Task: estimate the r2SCAN meta-GGA result for Na3Er(PO4)2 (No. 12).
Answer: average volume per atom 12 Å^3/atom

Task: estimate the r²SCAN+rVV10 result for BaPd2Sb (No. 59).
Answer: average volume per atom 25 Å^3/atom

Q: What does r²SCAN+U+rVV10 give for titanium(III) bromide (No. 2)?
A: The average volume per atom is 29 Å^3/atom.
Experimentally, it has a volume of 27.89 Å³/atom (diffraction).

Q: What does DFT-LDA give for ScTaB2 (No. 38)?
A: The average volume per atom is 12 Å^3/atom.

Q: What does DFT (PBEsol) give for MgCdZn2O4 (No. 6) (ε_biax = -1% in the (010) plane)?
A: The average volume per atom is 13 Å^3/atom.

Q: What does r2SCAN meta-GGA give for AgCuHgSiS4 (No. 82)?
A: The average volume per atom is 21 Å^3/atom.

Task: estimate the DFT (PBEsol) result for BaMnZnF6 (No. 149).
Answer: average volume per atom 16 Å^3/atom

Task: estimate the PET-OMAD-S (machine-learned potential) result for Al5P4Sb (No. 82) (ε_biax = -1.5% in the (001) plane).
Answer: average volume per atom 22 Å^3/atom

Task: estimate the r²SCAN+U result for TlNiPuF6 (No. 163).
Answer: average volume per atom 19 Å^3/atom

Task: estimate the r2SCAN meta-GGA result for chromous sulfide (No. 194) (remark: not the ground state).
Answer: average volume per atom 17 Å^3/atom
When it is measured, the volume is 14.81 Å³/atom (diffraction).

Q: What does revPBE+D3 give for tetraindium tritelluride (No. 58)?
A: The average volume per atom is 31 Å^3/atom.
In the lab, it shows a volume of 31.62 Å³/atom (diffraction).

Q: What does r2SCAN meta-GGA give for Ti12Co14Al33 (No. 166)?
A: The average volume per atom is 14 Å^3/atom.